Computed values

Task: estimate the r2SCAN meta-GGA result for AcAuAsH [P3m1].
Answer: E above hull 0.0 meV per atom, cohesive energy of the solid 3.94 eV per atom, density ρ 10.31 g/cc and formation energy E_f calculated with spin–orbit coupling (SOC) -0.906 eV per atom

Q: What does r2SCAN meta-GGA give for La2RhZnC [P4/mmm]?
A: The mean atomic volume is 22.2 Å^3/atom.

Task: estimate the DFT (PBEsol) result for a Co dopant on a Ni site (next to 3 Ge, 3 Ni, 1 Pt and 3 Si) in Pt3Ni5Ge3Si5 [Cm] (1 in 10).
Answer: electronic density of states near the Fermi level (within about 0.4 eV) 0.308 states/eV per atom

Q: What does r2SCAN meta-GGA give for SrB2S4 [P21/c]?
A: The rigidity modulus is 27.8 GPa, the elastic modulus is 70.6 GPa, the Poisson's ratio ν is 0.27, the density ρ is 2.97 g/cc, the hydrostatic bulk modulus is 48.5 GPa and the Ranganathan–Ostoja-Starzewski anisotropy index is 0.88.

Task: estimate the r2SCAN+rVV10 result for Y6SiP2Te3 [C2/m].
Answer: free-carrier plasma frequency 3.63 eV, √⟨v_F²⟩ 6.56 ×10⁵ m/s, product of electrical resistivity ρ and carrier mean free path λ 25.4 ×10⁻¹⁶ Ω m², lowest plasma frequency ωp 2.67 eV, largest intraband plasma frequency 4.13 eV and product of resistivity and electron mean free path along the most favourable axis 19.6 ×10⁻¹⁶ Ω m²

Task: estimate the r2SCAN+U result for chromium tantalate [I41md].
Answer: ab-plane effective electron mass 2.8 m₀ and c-axis electron effective mass 3.0 m₀

Task: estimate the r2SCAN meta-GGA result for the (01-12) face of rubidium hexafluorogermanate [P-3m1].
Answer: surface energy σ 0.20 J/m^2

Q: What does HSE06 hybrid DFT give for the (001) face of BaAl2Se4 [Cccm] (half a plane of Ba termination above Se, from the bulk band edges)?
A: The surface EA is 0.72 eV.

Task: estimate the r2SCAN meta-GGA result for NbMnNi [Amm2].
Answer: Js 0.32 T and degree of spin polarisation at the Fermi energy 8 %

When MgMoN2 (P63/mmc) is measured, the volume is 9.68 Å³/atom (298 K, diffraction).
Task: estimate the MS2 result for MgMoN2 [P63/mmc].
Answer: mean atomic volume 9.6 Å^3/atom

Task: estimate the r2SCAN+rVV10 result for Sn2TeSe [R-3m].
Answer: K0 51 GPa

Task: estimate the r2SCAN+rVV10 with HSE06 band edges result for a C dopant on an As site in Ba13Sn8Si6As22 [I-42m] (site 8g at 0.19 0 0.5, in the growth that favours it most) (remark: further charges may be stable).
Answer: energy of formation for net charge 0 with the electron chemical potential at the VBM 3.14 eV and energy of formation for net charge -1 with the electron chemical potential at the VBM 3.20 eV

Q: What does r2SCAN meta-GGA give for SrTiGe3 [P63/mmc]?
A: The perceptual lightness L* is 75, the CIELAB a* is -3, the b* value is 0.00 and the CIE 1976 a,b chroma is 3.

Q: What does r2SCAN meta-GGA give for Sr2PdRhN2 [Pmmm]?
A: The Im ε_inter at ħω = 3 eV is 5.9 and the Im ε_inter at ħω = 5 eV is 3.9.

Q: What does r2SCAN+rVV10 give for VW7 [Im-3m]?
A: The mean atomic volume is 15.5 Å^3/atom.

Task: estimate the r2SCAN meta-GGA result for Mg3Ag5 [P4/mmm].
Answer: Im ε_inter at ħω = 3 eV 5.3 and Im ε_inter at ħω = 5 eV 3.0

Q: What does r2SCAN+rVV10 shifted to the HSE06 gap give for VMo2Se2S4 [P3m1]?
A: The static refractive index n(0) is 3.52, the clamped-ion dielectric permittivity ε(∞) is 12.4, the refractive index at 589 nm is 4.24, the long-wavelength birefringence is 0.876, the birefringence (λ = 589 nm) is 1.435 and the direct optical absorption onset E_onset at 1 μm⁻¹ is 1.38 eV.

Task: estimate the r2SCAN+rVV10 result for C2H3N5O2 [P21/c].
Answer: me* 8.70 m₀

Task: estimate the r2SCAN+U result for AgNiF6 [P21/c] (at 300 K).
Answer: median phonon MFP for thermal transport 24 nm, median group velocity vg of the heat carriers 3.1 km s⁻¹ and median relaxation time τ of the heat carriers 7.8 ps

Task: estimate the r2SCAN with HSE06 band edges result for LaIr5 on 6H-SiC(000-1) (remark: this method failed its lab check).
Answer: electron Schottky barrier 0.76 eV and hole Schottky barrier 2.15 eV

Task: estimate the r2SCAN+U result for CsZnVP6O18 [P1].
Answer: electric field gradient Vzz at Cs 10.2 ×10²¹ V/m², ηQ(Cs) 0.79, abs(CQ) for Cs 0.846 MHz, highest ν_NQR(Cs) 0.169 MHz, electric field gradient Vzz at Zn -1.30 ×10²¹ V/m² and ηQ(Zn) 0.54

Task: estimate the r2SCAN meta-GGA result for YGaAl2N4 [Cm].
Answer: me* 0.26 m₀

Task: estimate the r2SCAN+rVV10 result for the (100) face of Ca3HfZr2N6 [C2/m] (14.1 Å film).
Answer: surface EA 2.56 eV

Q: What does BEEF-vdW give for CuSc3As2Te2 [P-4m2]?
A: The lowest optical-branch frequency at the BZ center (negative for an imaginary mode) is 30.72 1/cm.